Computed values

rhombohedral NaNCO (R3m, #160); LAK; V/N 13.3 Å³/atom [experimental value: volume 13.93 Å³/atom (diffraction)]
orthorhombic AuTiTe5 (Cmcm, #63); r2SCAN+rVV10; V/N 30.5 Å³/atom
tetragonal TiTaAl6 (P4/mmm, #123), Sn_Al (next to 8 Al and 4 Ta), 1/24 substitution; PBE; average DOS within approximately ±0.4 eV of the Fermi level 0.299 states/eV per atom
BaCuSeF (P4/nmm); DD-RSH-CAM with spin-orbit coupling; theoretical excess of the smallest direct bandgap over the fundamental bandgap at the DD-RSH-CAM level 0.00 eV
PdH (F-43m); r²SCAN; V/N 9.3 Å³/atom [experimental value: PdH (Fm-3m): volume 8.12 Å³/atom (diffraction)]
rhombohedral Mn2O3 (dimanganese trioxide) (R-3, #148); PBE; heat of formation -1.62 eV atom⁻¹ [experimental value: Mn2O3 (phase not stated): formation enthalpy -957 kJ/mol (298 K)]
tetragonal CaCu2Si2 (I4/mmm, #139); r2SCAN+rVV10; heat of formation -0.44 eV atom⁻¹
chalcopyrite CuInSe2 (I-42d); PET-OMAD-S (machine-learned potential); V/N 24.1 Å³/atom [experimental value: volume 24.24 Å³/atom (diffraction)]
hexagonal Mn3Ir (P63/mmc, #194), +4.5% strain applied along the [1-100] axis; PBE; average strain perpendicular to the loading direction -1.148 %
monoclinic SbAsO4 (P21/c, #14); r²SCAN; theoretical smallest direct band-gap energy Eg,dir 3.67 eV
tetragonal MgNiBN (P4/nmm, #129); PBE; heat of formation -0.62 eV atom⁻¹
spinel cadmium aluminate; r2SCAN, averaged at 300 K; mean hole effective mass mh* 1.54 m0
TiW2 (P-3m1); EAM (force field); V/N 16.6 Å³/atom
tetragonal CdZnS2 (P-4m2, #115), biaxially strained by +2.4% in the (001) plane, cell otherwise fixed; PBEsol; mean distance to the closest neighbouring atom 2.419 Å; minimum distance from Cd to its nearest neighbors 2.544 Å; longest Cd–neighbour distance in the first coordination sphere 2.544 Å
LiCrGeO4 (Imma); r²SCAN; density 4.70 g cm⁻³; E_compound − E_competing phases -31 meV per atom; E_coh 5.10 eV atom⁻¹ [experimental value: LiCrGeO4 (spinel, Fd-3m): density 4.72 g/cm³ (X-ray density)]
tetragonal SbI2 (P4/nbm, #125); r2SCAN+D4; V/N 41.0 Å³/atom
CsAuF2 (I4/mcm); r²SCAN; heat of formation -1.85 eV atom⁻¹
cubic Na3SbTe4 (I-43m, #217); r2SCAN+rVV10; density 4.58 g cm⁻³; E_compound − E_competing phases 58 meV per atom; E_coh 2.66 eV atom⁻¹
tetragonal Ba2Cu2MnO2Se2 (I4/mmm, #139); r²SCAN; theoretical smallest direct band-gap energy Eg,dir 1.23 eV
hexagonal Gd(NH2)3 (P63/m, #176); r2SCAN+rVV10; V/N 7.7 Å³/atom
tetragonal La2SbO2 (I4/mmm, #139); r²SCAN; net magnetization 0.00 μB/atom
tetragonal SrC2 (I4/mmm); r²SCAN; V/N 19.1 Å³/atom [experimental value: volume 19.09 Å³/atom (diffraction)]
monoclinic CaSO4·2H2O (C2/c, #15); r²SCAN; r2SCAN electronic dielectric constant 2.41
orthorhombic Li2SrNF (Cmcm, #63); r2SCAN+rVV10; V/N 13.5 Å³/atom
orthorhombic Mn2SiO4 (manganese(II) orthosilicate) (Pnma, #62); HSE06; largest local moment 4.26 Bohr magnetons; μ0M 0.00 T; min(E_non-FM) − EFM -27 meV per magnetic atom [experimental value: ordered moment 2.56 μB (tephroite, single crystal, for Mn, 20 K, M1 site, antiferromagnetic component, in applied magnetic field, polarized neutron diffraction)]
monoclinic TlLaSe3 (P21/m, #11); r2SCAN+rVV10; V/N 29.2 Å³/atom
cubic calcium titanium oxide; PBEsol (remark: doubtful); hole effective mass (harmonic mean over directions) 1.146 m0
tetragonal NiCuAl2 (P4/mmm, #123); PET-OMat-S (machine-learned potential); compression modulus 139 GPa
tetragonal Li2MgH4 (I4/mmm, #139); a learned potential, harmonic, on a structure that the potential relaxed and DFT didn't; MLIP-predicted lowest ω_opt(Γ) (< 0 if imaginary) 256 cm-1; MLIP highest zone-center phonon frequency without the non-analytical correction 1341 cm-1; lowest phonon frequency at cell-doubling wavevectors from a machine-learning potential (negative if imaginary) 140 cm-1; largest imaginary phonon frequency from a machine-learning potential (given as negative, 0 if none) 0 cm-1; MLIP maximum phonon frequency 1500 cm-1; ⟨ωph⟩ (ML potential) 666 cm-1
orthorhombic BaCa4Sb4 (Cmce, #64); r2SCAN+rVV10; heat of formation -1.13 eV atom⁻¹
wurtzite SnC (P63mc), Al substituting for Sn, 1 in 18; optB88-vdW; substitutional energy -1.18 eV
monoclinic SrN (strontium mononitride) (C2/m, #12); r2SCAN+rVV10; heat of formation -0.74 eV atom⁻¹